| Crystal | Space group | measured | Theory | Mean atomic volume [A^3/atom] |
|---|---|---|---|---|
| Ga2PN | P-4m2, #115 | - | PET-OMAD-S (machine-learned potential) | 15.4 |
| PdNiSi2 | Pmc21, #26 | - | DFT-r2SCAN | 13.3 |
| inverse perovskite PbCa3O | - | volume 22.77 Å³/atom (diffraction) | DFT-PBEsol | 22.2 |
| Zr3NiSbTe5 | P-1, #2 | - | DFT-r2SCAN | 30.2 |
| ThYH6 | Pm-3, #200 | - | DFT-r2SCAN | 9.5 |
| ZrCuKTe3 | Cmcm, #63 | - | r2SCAN+rVV10 | 28.9 |
| AgLi3I4 | P-43m, #215 | - | HSEsol | 32.2 |
| AlZr2 | P6/mmm, #191 | - | DFT-PBE | 20.8 |